SnCu6Pd12 (R-3) | r2SCAN | per-atom electron population of the occupied Sn(5p) states 2.5 | occupied Sn 5p band centre relative to E_F -4.31 eV
Sc0.25Cr0.75N (Fm-3m), random substitutional alloy | r2SCAN | average Sc–N bond length 2.16 Å | average Cr–N bond length 2.10 Å
SmNaCl4 (P-1) | r2SCAN+rVV10 | per-atom electron population of the occupied Sm(5d) states 1.6 | per-atom electron population of the occupied Cl(3p) states 5.5 | occupied Cl 3p band center relative to the valence band maximum -1.29 eV
VSi2 (Fddd) | PBEsol | EPC constant λ 0.248 | electronic mean free path at T = 300 K 7.357 nm
Ga2Mg2Te5 (P-3m1), T = 300 K | r2SCAN+rVV10 | v_median of heat carriers along the axis of smallest κ 1.3 km s⁻¹ | median τ_ph (heat carriers, lowest-κ direction) 78 ps
SrCuScS3 (P21/m) | HSE06 | theoretical lowest direct bandgap 1.49 eV | theoretical band gap with SOC 1.47 eV [experimental value: SrCuScS3 (Cmcm): band gap 2.24 eV (powder, diffuse reflectance)]
TiO2(101) [I4_1/amd]/cubic CaF2(111) heterojunction | r2SCAN+rVV10 with HSE06 band edges | VBM of TiO2 relative to CaF2 2.43 eV | CBM of TiO2 relative to CaF2 -3.47 eV
InLa2SrN (P4/mmm) | HSE06 | elastic stiffness constant C33 104.4 GPa | elastic stiffness constant C44 44.80 GPa | ν_H 0.212 | speed of sound (longitudinal, polycrystalline) 4.478 km s⁻¹ | aggregate shear-wave velocity V_S 2.706 km s⁻¹ | Debye temperature Θ_D from the average sound velocity 294.5 K
TaAgCs2Te4 (Fddd), (011) surface | r2SCAN+rVV10 | specific surface energy 0.20 J/m2
Ni2SiP4O14 (C2/c), T = 600 K | r2SCAN+U | lattice thermal conductivity along the a axis 2.0 W m⁻¹ K⁻¹ | b-direction phonon thermal conductivity k_ph 1.9 W m⁻¹ K⁻¹ | c-axis lattice thermal conductivity 2.0 W m⁻¹ K⁻¹
gamma-GeSe (P63mc), at 600 K | r2SCAN+rVV10 | intragrain lattice thermal conductivity along a for a grain size of 100 nm 3.0 W m⁻¹ K⁻¹ | b-axis κ_ph within one 100 nm crystallite 3.0 W m⁻¹ K⁻¹ | lattice thermal conductivity along the c axis within a single 100 nm grain 0.27 W m⁻¹ K⁻¹
SnGa4O7 (Pmn2_1) | r2SCAN | electron density-of-states effective mass 0.85 mₑ | effective density of states at the conduction band edge at 300 K 2e+19 per cm³ | energy separation to the next conduction band 0.09 eV | effective mass of holes 3.0 mₑ | m_dh* 2.9 mₑ | VB effective density of states at 300 K 1.3e+20 per cm³
1L-WSi2N4 contacted by Au(111) | r2SCAN+rVV10 with HSE06 band edges (remark: this method failed a lab check: a barrier's change between two contacts, against spectra) | n-type barrier height 1.449 eV | p-type barrier height 1.245 eV
Sc6C2Bi3 (I4/mmm) | r2SCAN | electric field gradient V_zz at C -0.21 ×10²¹ V/m² | η_Q(C) 0.00
CuAgZr (P-6m2) | HSE06 | density of states within about 0.4 eV of the Fermi energy 0.546 states/eV per atom
Cs2SiAs2 (Ibam), (130) surface, terminated by Cs over As and CsAs | r2SCAN+rVV10 | specific surface energy 0.25 J/m2